| Crystal | Space group | Case | Theory | Remark | Result | expt. |
|---|---|---|---|---|---|---|
| Ba3PtAu | Cmmm | - | DFT-r2SCAN | - | bare plasma frequency ωpl 1.85 eV; r.m.s. Fermi speed 2.51 ×10⁵ m/s; ρλ 41.0 ×10⁻¹⁶ Ω m²; lowest plasma frequency ωp 1.71 eV; plasma frequency along the direction where it is highest 2.03 eV; product of bulk resistivity and mean free path (ρ0λ) along the optimal axis 36.2 ×10⁻¹⁶ Ω m² | - |
| NaCo(CO3)(SO4) | P1 | - | r2SCAN+U | - | electron occupation of the 2p subshell per oxygen atom 4.8; DOS-weighted average of E − E_VBM over occupied O 2p states -3.39 eV | - |
| KCa2ReN4 | Pmn21 | - | DFT-r2SCAN | - | mh* along a 7.2 mₑ; hole mass parallel to the c-axis 8.1 mₑ; hole mass along the b-axis 16 mₑ | - |
| UMo6S8 | R-3 | - | DFT-r2SCAN | - | magnitude of ms(U) with SOC 2.23 μ_B; net spin moment μS from a spin-orbit calculation 2.05 μB per formula unit | - |
| Mn2FeAl3 | P4/mmm | under +6.75% shear between [001] and [110] | v2-sregTM | - | mean density of states in a window of roughly ±0.2 eV centred on EF 0.574 states/eV per atom; spin polarization P close to the Fermi level -53.82 %; largest single-site spin moment (m_max) 2.081 μ_B | - |
| Mn2SnV3(PO4)6 | P1 | - | r2SCAN+U shifted to the HSE06 gap | - | n∞ 1.81; high-frequency dielectric constant ε∞ 3.29; index of refraction at 589 nm 1.66; long-wavelength birefringence 0.041; 589 nm birefringence 0.323; absorption threshold for vertical transitions at α = 1 μm⁻¹ 1.69 eV | - |
| Zr3RuRh2 | P4/mmm | neutral vacant Zr site (next to 8 Rh), supercell of 24 atoms | WC | - | mean density of states in a window of roughly ±0.4 eV centred on EF 0.707 states/eV per atom | - |
| Pd5In2Al | Pbam | - | DFT-r2SCAN | - | L* (CIELAB colour) 80; redness (a*) 3; CIELAB yellow-blue coordinate b* 7; colour coordinate C* (CIELAB) 7 | - |
| LiMgRh8Zn2Ga4 | I4/mmm | - | DFT-PBEsol | - | heat of formation -0.60 eV per atom | - |
| RhICl2 | C2/m | - | DFT-HSE06 | - | calculated band gap 2.12 eV | - |
| Ti2CoPt2CuAl2 | P-4m2 | - | PBEsol+DMFT | not the ground state | largest long-lived d-shell local moment in the paramagnetic state 1.324 μ_B; largest equal-time local magnetic moment of any d shell 1.694 μ_B | - |
| Si2(CN2)N2 | Pba2 | - | r2SCAN+rVV10 | - | bulk modulus B0 63 GPa | - |
| brannerite-type zinc metavanadate | - | (100) slab, terminated by a half layer of Zn, with O beneath | DFT-r2SCAN | - | scalar surface stress ½ Tr f (positive if tensile) -2.2 N/m | - |
| CsRb2WCl8 | P-1 | - | DFT-HSE06 | - | calculated direct band gap 1.36 eV | - |
| orthorhombic calcium hafnate | Pnma | - | DFT-r2SCAN | - | elastic shear modulus 101 GPa; E 253 GPa; Poisson's coefficient ν 0.25; calculated density 6.98 g/cm3; bulk modulus B 170 GPa; universal anisotropy index A^U 0.06 | - |
| Au2ZnSn | P21/m | - | DFT-r2SCAN | - | electron occupation of the 5p subshell per tin atom 2.7; normalized first moment of the occupied Sn 5p projected density of states about EF -3.65 eV | - |
| ZnBeS2 | P-4m2 | p-type conduction | r2SCAN + SOC | - | thermopower at 300 K for a doping level of 1e+18 cm⁻³ 528 uV/K; thermopower at 300 K for a doping level of 1e+19 cm⁻³ 334 uV/K; thermopower at 300 K for a doping level of 1e+20 cm⁻³ 158 uV/K; thermopower at 300 K for a doping level of 1e+21 cm⁻³ 54 uV/K | - |
| Li2InGaSe4 | I-4 | - | DFT-HSE06 | - | calculated direct band gap 2.89 eV; calculated Eg^SOC 2.79 eV | - |
| Al4SnS7 | Pmn21 | - | r2SCAN shifted to the HSE06 gap | - | absorption threshold for vertical transitions at α = 1 μm⁻¹ 3.98 eV; calculated E_onset − Eg 0.11 eV; absorption threshold for vertical transitions at α = 10 μm⁻¹ 4.18 eV; direct optical absorption coefficient α at λ = 589 nm 0.00 per μm; ideal solar cell efficiency for a 0.5 μm thick absorber with direct absorption only 0.0 % | - |
| BaMnSnS4 | Fdd2 | - | r2SCAN+rVV10 | - | density-of-states mass of conduction electrons 3.4 mₑ; electron effective density of states (Nc) at 300 K 1.6e+20 per cm³; CB1–CB2 separation within the CBM spin channel 0.00 eV; effective mass of holes 11 mₑ; m*_DOS,h 7.7 mₑ; NV (300 K) 5.3e+20 per cm³ | - |
| V2O3(OH)3 | P-1 | - | r2SCAN+U | - | density-of-states mass of conduction electrons 8.4 mₑ; electron effective density of states (Nc) at 300 K 6.2e+20 per cm³; CB1–CB2 separation within the CBM spin channel 0.02 eV; separation between Ec↑ and Ec↓ 0.18 eV; effective mass of holes 44 mₑ; in-plane hole effective mass m*h,∥ 30 mₑ | - |
| InHSe | P-1 | - | HSE06+D3(BJ) | without LO-TO splitting | highest-frequency Γ mode without LO–TO splitting 4284 cm-1 | - |
| Fm-3m Co(111) on Fm-3m K2Se(111) | - | - | r2SCAN+rVV10 with HSE06 band edges | this method failed a lab check: a barrier's change between two metals on one substrate | n-SBH -0.36 eV; p-SBH 3.32 eV | - |
| Sr3AgF7 | Cmcm | - | DFT-r2SCAN | - | average frequency weighted by the Ag partial VDOS 80 cm-1; average frequency weighted by the Sr partial VDOS 143 cm-1; average frequency weighted by the F partial VDOS 237 cm-1 | - |
| CaLa5Bi6 | C2/m | - | r2SCAN+rVV10 | - | calculated Eg^SOC 0.00 eV | - |
| Ag2ZnSiO4 | I-4 | neutral vacant Ag site, 2c site (0, 0.5, 0.25), under Ag-rich conditions | DFT-r2SCAN | - | defect formation energy 0.99 eV | - |
| B8 magnesium telluride | - | - | r2SCAN+rVV10 | - | F_vib(50 K) 25 meV/atom; F_vib(100 K) 20 meV/atom; F_vib(200 K) -2 meV/atom; F_vib(298 K) -37 meV/atom; F_vib(600 K) -185 meV/atom; F_vib(1000 K) -441 meV/atom | - |
| Zr2Ni9Al | P4/mmm | - | DFT-r2SCAN | metallic, and in good metals electrons carry most of the heat | B/G ratio 2.14; longitudinal elastic wave velocity (vl) 6.09 km/s; transverse acoustic velocity 3.27 km/s; average sound velocity 3.65 km/s; T_Debye 472 K; minimum lattice thermal conductivity κ_min 1.3 W/mK | - |
| LaPd2ZnAl | I-4m2 | - | DFT-r2SCAN | - | ⟨q_Bader⟩(La) 1.59 e; ⟨q_Bader⟩(Pd) -1.59 e; ⟨q_Bader⟩(Zn) 0.13 e; ⟨q_Bader⟩(Al) 1.46 e | - |
| Ba2SrCaC4O12 | Pm | - | DFT-r2SCAN | - | volume per atom 14.0 Å³ per atom | - |
| VZrCN | R3m | - | DFT-r2SCAN | doubtful | cell parameter along the c axis 15.17 Å | - |
| orthorhombic MnCoSi | - | biaxially strained by +2% in the (001) plane | MS1 | - | mean density of states in a window of roughly ±0.4 eV centred on EF 0.376 states/eV per atom; spin polarization P close to the Fermi level -30.03 %; largest single-site spin moment (m_max) 3.255 μ_B | unstrained MnCoSi (Pnma): ordered moment = 2.6 μB (for Mn, 4.2 K, neutron diffraction) |